ilmenite-type NiMnO3 (R-3) by derived from harmonic phonons (r²SCAN+U, with PBE+U's Born charges) -> r2SCAN+U lattice heat capacity per unit volume at 298 K in the harmonic approximation 3.13 MJ/(m³·K)
Nb1 S4 V1 (Pm, monoclinic) by r²SCAN+rVV10 -> volume 19 Å^3/atom
Ba1 O5 Tb2 Zn1 (Pnma, orthorhombic) by DFT-r2SCAN -> high-frequency dielectric constant 4.25, lowest optical phonon frequency at Γ 54 cm-1, highest Γ-point phonon frequency including LO–TO splitting 601 cm-1, mean polar phonon frequency 153 cm-1
BiCuF6 (R-3), double counting: following, kelvin: 600 by PBEsol+DMFT at 600 K, paramagnetic -> DMFT spectral gap in the paramagnetic state 4.2 eV, largest long-lived local moment of the paramagnet along a single axis from dynamical mean-field theory 1.8 μB, largest equal-time local moment ⟨m_z²⟩^(1/2) from dynamical mean-field theory (DMFT) 1.87 μB
Heusler ScPd2In (Fm-3m) by DFT-r2SCAN -> solar absorptance of a flat surface 39 %, −ε1/ε2 at 633 nm 0.68, reflectivity R(λ = 633 nm) 51 %, light transmittance τv of a layer of thickness 10 nm under daylight illumination 53 %
La2 O6 Pb1 Re1 (C2, monoclinic), without spin polarization by DFT-r2SCAN -> volume 17 Å^3/atom
RbCo3O6 (C2/m) by r²SCAN+U -> formation energy from the elements -1.2 eV per atom
Mo4 S3 Se4 Te1 (Cm, monoclinic), -1.6% uniaxial deformation along [010] by PBE+D3(BJ) -> hole effective mass (harmonic mean over directions) 1.076 m_0, ΔE vs. the undeformed cell 3.084 meV atom⁻¹, uniaxial stress (tension positive) -3.130 GPa
Pt2 Th1 (Cmcm, orthorhombic) by DFT-r2SCAN -> volume 21 Å^3/atom
NaMn2SbSe (P4mm) by DFT-r2SCAN -> max. atomic moment 4.08 μB, magnetic polarization J 0.00 T, magnetic energy difference ΔE = E_other − EFM (lowest-energy other order) -375 meV per magnetic atom
CaF2-type PtGa2 by WC -> bulk modulus B0 118 GPa
K3RbTa4O12 (C2) by DFT (LDA) -> effective mass of electrons 2.77 m_0
B1 SrTe by DFT-PBEsol -> unit-cell parameter a 6.614 Å, ρ 4.941 g/cc, mean distance to the closest neighbouring atom 3.307 Å, average distance from Sr to its 6 nearest neighbors 3.307 Å [measured: a = 6.66 Å (NaCl type, 298 K), density = 4.83 g/cm³ (rock-salt)]
AlB2-type TaB2, [1-100], [0001] shear strain component = +3.6% by DFT-r2SCAN -> DOS within ~0.2 eV of EF 0.313 states/eV per atom, mean magnitude of the group velocity on the Fermi surface 9.068 10⁵ m/s, unscreened plasma energy averaged over polarisation directions 9.232 eV, ⟨ρλ⟩ (orientational average) 5.830 10⁻¹⁶ Ω m², ΔE vs. the undeformed cell 8.350 meV atom⁻¹, τ_shear 8.067 GPa
NaNbS2 (P63/mmc) by LAK -> volume 18 Å^3/atom [measured: volume = 17.81 Å³/atom (diffraction)]
beta-LiAlH4 by PBE0 -> computed smallest direct gap 5.77 eV, ρ 1.19 g/cc [measured: LiAlH4 (monoclinic, P21/c): density = 0.9 g/cm³]
ordered Ta0.4Nb0.6C (R-3m, rhombohedral) by PET-OMAD-S (machine-learned potential) -> VRH shear modulus G 142.0 GPa, Young's modulus (Voigt–Reuss–Hill average) 365.3 GPa, elastic tensor component C11 466.8 GPa, elastic tensor component C12 174.8 GPa, elastic tensor component C13 215.0 GPa, elastic tensor component C33 419.8 GPa
F6 Na3 Pb1 (P21/c, monoclinic) by DFT-r2SCAN -> max. atomic moment 0.17 μB, magnetic polarization J 0.00 T, magnetic energy difference ΔE = E_other − EFM (lowest-energy other order) -2 meV per magnetic atom
ZnTe:As ([As] = 10^16.75 cm⁻³, growth temperature 750 °C, anion share 0.1) by VASP (PBEsol with hybrid band edges) (remark: in holes, at the solubility limit) -> log10 of the doping limit in cm⁻³ 19.10
Al1 Hf3 N1 (Cmcm, orthorhombic) by r²SCAN+rVV10, from the optical spectrum -> Drude plasma frequency 3.98 eV
Br1 Cl2 Mo1 (Cmc21, orthorhombic) by r²SCAN+rVV10 -> volume 25 Å^3/atom
Ba2 F6 Mg1 (I4/mmm, tetragonal) by DFT-r2SCAN -> computed band gap 7.6 eV
Cr1 O8 V7 (C2/m, monoclinic) by r²SCAN+U -> formation energy from the elements -2.1 eV per atom
Na3VS4 (P-43n) by r²SCAN+rVV10 -> volume 24 Å^3/atom [measured: Na3VS4 (P-421c): volume = 22.65 Å³/atom (293 K, diffraction)]